Calculated properties

According to LDA, PtNi2Ti (Fm-3m, #225) has an atomic volume of 12.4 Å³ per atom.
At the GGA-PBE level, O3-RhNaO2 ((11-20) in-plane biaxial strain of +2%) shows an atomic volume of 11.6 Å³ per atom. Experimentally, unstrained RhNaO2 (R-3m) has a volume of 10.75 Å³/atom (diffraction).
According to r²SCAN+rVV10, CdAgYP2 (P3m1, #156) has an atomic volume of 20.6 Å³ per atom.
According to optB86b-vdW, rock-salt tin(II) selenide has an atomic volume of 27.1 Å³ per atom. Measurements on SnSe (Fm-3m) find a volume of 27.27 Å³/atom (diffraction).